Task: estimate the DD-RSH-CAM result for 2H beta-GaSe ((10-10) in-plane biaxial strain of +1%).
Answer: theoretical lowest direct band-gap energy E_dir 2.338 eV
Experimentally, unstrained GaSe (P63/mmc) has a smallest direct gap of 1.97 eV (powder, diffuse reflectance).

Task: estimate the HSE06 result for GeCu2O4 in C2/c, no. 15 (uniaxial strain ε = +1.2% along [100]).
Answer: theoretical lowest direct band-gap energy E_dir 3.767 eV, largest atomic spin magnetic moment 0.764 μ_B, strain energy 1.308 meV atom⁻¹ and applied uniaxial stress (σ > 0 for tension) 3.236 GPa
In experiments on unstrained GeCu2O4 (I41/amd), the ordered moment is 0.89 μB (for Cu, 2 K, neutron powder diffraction).

Q: What does DD-r2SCANH give for Lu2MoWN6 in R3, no. 146?
A: The theoretical lowest direct band-gap energy E_dir is 2.294 eV and the median optical excitation energy is 4.510 eV.

Task: estimate the GLLB-SC result for HfZr3Cl8 in R3m, no. 160.
Answer: theoretical lowest direct band-gap energy E_dir 1.634 eV

Task: estimate the r2SCAN+rVV10 result for α-SnSe in Pnma (+1.2% shear strain between [100] and [010]).
Answer: theoretical lowest direct band-gap energy E_dir 1.146 eV
Measurements on unstrained SnSe (orthorhombic (GeS-type, Pnma)) find a smallest direct gap of 1.07 eV (single crystal, 20 K, photoreflectance).

Q: What does HSE06 give for SrCaS2O8 in R-3, no. 148 (uniaxial strain ε = +1.6% along [0001])?
A: The theoretical lowest direct band-gap energy E_dir is 8.015 eV, the hole conductivity effective mass (directional harmonic mean) is 2.746 m_e, the strain energy is 0.296 meV atom⁻¹ and the applied uniaxial stress (σ > 0 for tension) is 0.713 GPa.

Q: What does HSE06 give for K2NiF4-type Ba2ZrO4 ((001) in-plane biaxial strain of -3%)?
A: The theoretical lowest direct band-gap energy E_dir is 4.979 eV, the strain energy is 24.78 meV atom⁻¹ and the mean biaxial stress (tension positive) is -8.403 GPa.

Task: estimate the PBEsol result for CaAlGaSe4 in Ama2, no. 40.
Answer: theoretical lowest direct band-gap energy E_dir 2.373 eV

Q: What does DD-PBE0 give for NaYIn2Cl6 in R3?
A: The theoretical lowest direct band-gap energy E_dir is 5.658 eV.

Q: What does HSE06 give for Pb3O4 in Pbam (+0.5% biaxial strain in the (001) plane)?
A: The theoretical lowest direct band-gap energy E_dir is 2.657 eV, the hole conductivity effective mass (directional harmonic mean) is 0.691 m_e, the strain energy is 0.173 meV atom⁻¹ and the mean biaxial stress (tension positive) is 0.332 GPa.

Task: estimate the r2SCAN+D3(BJ) result for YHBrI in P6_3mc, no. 186.
Answer: theoretical lowest direct band-gap energy E_dir 3.714 eV

Q: What does MS2 give for Ca3AsFBr2 in P4/mmm, no. 123?
A: The theoretical lowest direct band-gap energy E_dir is 2.162 eV.

Task: estimate the r2SCAN result for MgTa2O6 in P42/mnm (-1.6% uniaxial strain along [110]).
Answer: theoretical lowest direct band-gap energy E_dir 3.506 eV
In experiments on MgTa2O6 (P42/mnm), the optical gap is 4.28 eV (at an unstated temperature, from the absorption edge in transmission, on a single crystal).

Q: What does HSE06@PBE give for TlInB2O6 in R-3, no. 148 ((11-20) in-plane biaxial strain of -2%)?
A: The theoretical lowest direct band-gap energy E_dir is 3.900 eV.

Task: estimate the PBEsol result for Cu2SiS2Se in Imm2, no. 44.
Answer: theoretical lowest direct band-gap energy E_dir 0.324 eV

Q: What does PBE0+SOC give for Cs2UO4 in I4/mmm, no. 139 ((001) in-plane biaxial strain of +0.75%)?
A: The theoretical lowest direct band-gap energy E_dir is 4.237 eV.

Task: estimate the PBEsol result for B8 BaO (-3% (11-20) biaxial strain, out-of-plane dimension fixed).
Answer: theoretical lowest direct band-gap energy E_dir 2.353 eV
When unstrained BaO (NaCl type, Fm-3m) is measured, the smallest direct gap is 3.98 eV (single crystal, 2 K, direct gap at X point).

Task: estimate the HSE06+D3(BJ) result for AgC4N3 in Ima2, no. 46.
Answer: theoretical lowest direct band-gap energy E_dir 4.726 eV and median optical excitation energy 8.299 eV

Q: What does evGW0@PBEsol give for Mo3S2Se3Te in Cm, no. 8?
A: The theoretical lowest direct band-gap energy E_dir is 1.554 eV.

Q: What does PBEsol give for Pb2F2ClBr in P4mm, no. 99?
A: The theoretical lowest direct band-gap energy E_dir is 2.883 eV.

Q: What does rMGGAC give for SO2 in Aea2, no. 41?
A: The theoretical lowest direct band-gap energy E_dir is 3.967 eV.

Q: What does DD-PBE0 give for MgZnRb2F6 in Fm-3m, no. 225?
A: The theoretical lowest direct band-gap energy E_dir is 11.40 eV.

Task: estimate the r2SCAN result for Ga2Al2P3Sb in R3m, no. 160 ([0001], [1-100] shear strain component = +6.75%).
Answer: theoretical lowest direct band-gap energy E_dir 0.432 eV

Task: estimate the PBE0@PBE result for GaBNP in P3m1, no. 156.
Answer: theoretical lowest direct band-gap energy E_dir 2.021 eV